[GGA-PBEsol] Fe6Ni2As3P in Pm: formation energy = -0.27 eV per atom
[r²SCAN+rVV10] PbPtI6 in C2/c: volume = 37.6 Å³ per atom
[WC] γ-MgAgSb, at 6 gigapascals: density of states within about 0.2 eV of the Fermi level = 0.141 states/eV per atom
[r²SCAN] ScAlN2 in P-4m2, biaxially strained by +1% in the (001) plane: calculated band gap = 2.60 eV
[GGA-PBE] Rb3HfAsS2 in Cm: volume = 34.3 Å³ per atom
[GGA-PBEsol] MgCd2Te3 in I-4m2: mean electron effective mass = 0.10 electron masses
[HSE06 (with r²SCAN's spin-orbit coupling added)] WSi2P4 in P63/mmc, gap: HSE06, wavelength: 589, thickness: 500: calculated band gap with spin-orbit coupling = 0.52 eV, calculated excess of the least direct gap over the band gap with spin-orbit coupling = 0.00 eV
[r²SCAN+rVV10] GeO2 in I-42d: volume = 15.5 Å³ per atom [observed: GeO2 (P42/mnm): volume 9.21 Å³/atom (diffraction)]